Computed values

| compound | space group | system | method | remark | result | experiment |
|---|---|---|---|---|---|---|
| Ca3 F2 Sn1 | Cmcm, no. 63 | pressure: 1 GPa | GW (G₀W₀@PBEsol) | - | computed bandgap 1.7 eV | - |
| Ge1 Si11 | P31m, no. 157 | - | DFT (PBEsol) | - | volume per atom 20 Å3/atom | - |
| B2 Pr1 Rh3 | P6/mmm, no. 191 | - | DFT (r2SCAN) | - | praseodymium 5d density of states at the Fermi energy per eV per praseodymium atom 0.75; rhodium 4d density of states at the Fermi energy per eV per rhodium atom 0.48; boron 2p density of states at the Fermi energy per eV per boron atom 0.31 | - |
| Al2 Ga1 Sc4 Zn1 | R-3m, no. 166 | - | DFT (r2SCAN) | - | formation energy from the elements -0.5 eV per atom | - |
| double perovskite Sr2MgMoO6 | I4/m, no. 87 | Mg(Sr), optimal growth conditions for forming the defect | r2SCAN with HSE06 band edges | - | defect formation enthalpy with the Fermi energy at midgap 2.18 eV | - |
| GdCoPbSi2 | Ama2 | - | DFT (r2SCAN) | - | net magnetization 1.4 μB per atom | - |
| I6 In2 Rb1 Sc1 | R3, no. 146 | - | DFT (r2SCAN) | - | formation energy from the elements -1.2 eV per atom | - |
| monoclinic La2SiO5 | - | - | GW (G₀W₀@r2SCAN) | - | quasiparticle renormalization factor Z at the VBM 0.77; quasiparticle weight at the conduction band minimum 0.82 | - |
| As1 K1 O5 Pu1 | C2/c, no. 15 | - | r2SCAN+U | - | magnetization 0.36 T | - |
| Ba4Hf3S10 | I4/mmm | - | DFT (r2SCAN) | - | cell length a 4.973 Å; lattice constant c 35.57 Å; density ρ 5.306 g/cm³; mean nearest-neighbor separation 2.677 Å; minimum first-shell distance around Ba 3.119 Å; longest Ba bond length in the first coordination shell 3.548 Å | - |
| Cl6 Li1 Rb1 Tc1 | P-31c, no. 163 | - | r2SCAN+rVV10 | - | max. atomic-sphere spin moment m_s 2.06 μB | - |
| C10H8Cl4O6Pb | C2/c, no. 15 | - | r2SCAN+rVV10 | - | EFG tensor eigenvalue V_zz for Pb 8.27 ×10²¹ V/m²; EFG asymmetry parameter η at the Pb site 0.19 | - |
| Ba2 Bi1 Er1 O6 | C2/m, no. 12 | - | hybrid DFT (HSE06) | 4f levels left out | computed direct gap E_g^dir 3.69 eV; computed E_g (with SOC) 3.68 eV; computed lowest direct energy gap with spin–orbit effects 3.71 eV | - |
| Mn1 O6 Te1 Zn1 | P-31c, no. 163 | calculated at 600 K | r2SCAN+U | - | a-axis phonon thermal conductivity κ_ph 4.7 W m-1 K-1; lattice thermal conductivity along the b axis 4.7 W m-1 K-1; κ_L,c 2.6 W m-1 K-1 | - |
| Al2 Mg2 S5 | P-3m1, no. 164 | S(Al), optimal growth conditions for forming the defect | r2SCAN+rVV10 with HSE06 band edges | - | defect formation enthalpy with the Fermi energy at midgap 1.00 eV | - |
| C2 Fe1 N2 S2 | C2/m, no. 12 | - | r2SCAN+rVV10 | - | EFG tensor eigenvalue V_zz for Fe 21.1 ×10²¹ V/m²; EFG asymmetry parameter η at the Fe site 0.66; EFG tensor eigenvalue V_zz for C -2.99 ×10²¹ V/m²; EFG asymmetry parameter η at the C site 0.32; EFG tensor eigenvalue V_zz for N -3.41 ×10²¹ V/m²; EFG asymmetry parameter η at the N site 0.14 | - |
| As6 Ba1 Ca3 Sr2 | R32, no. 155 | - | PET-MAD-S 1.6+D3(BJ) (machine-learned potential) | - | VRH shear modulus G 26.07 GPa; modulus of elasticity (Hill average) 65.21 GPa; largest normal-mode wavenumber at the simulation cell's Brillouin-zone center 235.1 1/cm; ΔH_mix relative to BaCaAs2 (P-6m2) and SrCaAs2 (P-6m2) 6.650 meV per atom; Voigt-Reuss-Hill Poisson ratio ν_VRH 0.251; polycrystalline longitudinal elastic wave velocity v_l 4.318 km/s | - |
| BiMnO3 | Pnma | - | r2SCAN+U | - | vibrational Helmholtz energy A_vib at 50 K 52 meV per atom; vibrational Helmholtz energy A_vib at 100 K 50 meV per atom; vibrational Helmholtz energy A_vib at 200 K 37 meV per atom; vibrational Helmholtz energy A_vib at 298 K 16 meV per atom; vibrational Helmholtz energy A_vib at 600 K -88 meV per atom; vibrational Helmholtz energy A_vib at 1000 K -283 meV per atom | - |
| Cd1 Cl9 Cs3 Pb2 | P-3m1, no. 164 | - | r2SCAN + spin-orbit coupling | - | valence-band spin splitting 0.00 meV; VB spin-splitting coefficient α 0.00 eV Å; conduction-band spin splitting 0.00 meV; spin-splitting coefficient α_CB 0.00 eV Å | - |
| Cu2 Ge1 Hg1 S3 Se1 | Cm, no. 8 | S(Se), optimal growth conditions for forming the defect | r2SCAN with HSE06 band edges | - | formation energy at the VBM for charge state 0 -0.08 eV | - |
| InHf4Te8 | R-3m | - | r2SCAN+rVV10 | - | dip position in the reflection spectrum 420 nm; reflectance at the dip 26 % | - |
| Ce2 Hf1 Se5 | Pnma, no. 62 | - | r2SCAN shifted to the HSE06 gap | - | refractive index extrapolated to infinite wavelength 2.95; electronic contribution to the dielectric constant 8.71; refractive index at a wavelength of 589 nm 3.26; long-wavelength birefringence 0.107; optical anisotropy Δn (589 nm) 0.069; absorption threshold for vertical transitions at α = 1 μm⁻¹ 1.47 eV | - |
| Al3 Ru1 Sc10 | P63/mmc, no. 194 | - | DFT (r2SCAN) | - | volume-specific absorption cross-section σ_abs/V of a small sphere in H₂O (400–700 nm) 19 μm²/μm³; volume-specific absorption cross-section σ_abs/V of a small sphere in H₂O (700–1350 nm) 5.0 μm²/μm³ | - |
| C6H19N7O4 | P-1, no. 2 | - | r2SCAN+rVV10 | - | volume per atom 9 Å3/atom | volume = 9.58 Å³/atom (150 K, diffraction) |
| Mg1 Rh1 Si2 | P21/m, no. 11 | - | hybrid DFT (HSE06) | - | volume per atom 16 Å3/atom | - |
| Ga4 Hg1 P4 Se1 | R3m, no. 160 | conduction electrons | r2SCAN + spin-orbit coupling | - | maximum S²σ/τ at room temperature for abs(S) ≥ 100 μV/K 15 ×10¹⁰ W/(m K² s); maximum S²σ/τ at 600 K for abs(S) ≥ 100 μV/K 51 ×10¹⁰ W/(m K² s) | - |
| Au1 Pd1 Rh1 Sn1 | F-43m, no. 216 | - | DFT (r2SCAN) | - | rhodium 4d density of states at the Fermi energy per eV per rhodium atom 0.96; palladium 4d density of states at the Fermi energy per eV per palladium atom 0.33; gold 5d density of states at the Fermi energy per eV per gold atom 0.10; tin 5s density of states at the Fermi energy per eV per tin atom 0.049; tin 5p density of states at the Fermi energy per eV per tin atom 0.45 | - |
| Cu3 La2 Zn6 | P-62m, no. 189 | - | DFT (r2SCAN) | - | EFG tensor eigenvalue V_zz for La 4.45 ×10²¹ V/m²; EFG asymmetry parameter η at the La site 0.00; La quadrupolar coupling constant C_Q (absolute value) 22.1 MHz; La NQR frequency ν_NQR (highest line) 4.74 MHz; EFG tensor eigenvalue V_zz for Cu 4.89 ×10²¹ V/m²; EFG asymmetry parameter η at the Cu site 0.06 | - |
| NiCu4Al2 | R-3m | - | EAM (force field) | doubtful: it relaxed to a cell whose proportions differ from the given one's by over 8% | elastic stiffness coefficient c44 22.32 GPa; Voigt-Reuss-Hill Poisson ratio ν_VRH 0.366; polycrystalline longitudinal elastic wave velocity v_l 4.095 km/s; transverse sound velocity v_t of the polycrystalline aggregate 1.882 km/s; θ_D from elastic constants 267.8 K | - |
| P14 Sn1 Zn1 | Pnma, no. 62 | C(P), Wyckoff 8d, x = 0.02, y = 0.58, z = 0.85, optimal growth conditions for forming this defect | r2SCAN with HSE06 band edges | - | formation energy at the VBM for charge state +1 2.73 eV; formation energy at the VBM for charge state 0 2.36 eV; formation energy at the VBM for charge state -1 2.81 eV | - |
| Bi2 Hf6 Ru1 | P-62m, no. 189 | - | DFT (r2SCAN) | - | Bi quadrupolar coupling constant C_Q (absolute value) 60.6 MHz; Bi NQR frequency ν_NQR (highest line) 10.1 MHz | - |
| gamma-TeO2 | P212121, no. 19 | Te(i) | r2SCAN with HSE06 band edges | - | transition level ε(4+/2+) measured from the VBM 1.61 eV; transition level ε(4+/2+) measured down from the CBM 2.64 eV; transition level ε(2+/0) measured from the VBM 2.40 eV; transition level ε(2+/0) measured down from the CBM 1.85 eV; transition level ε(0/2−) measured from the VBM 3.03 eV; transition level ε(0/2−) measured down from the CBM 1.22 eV | - |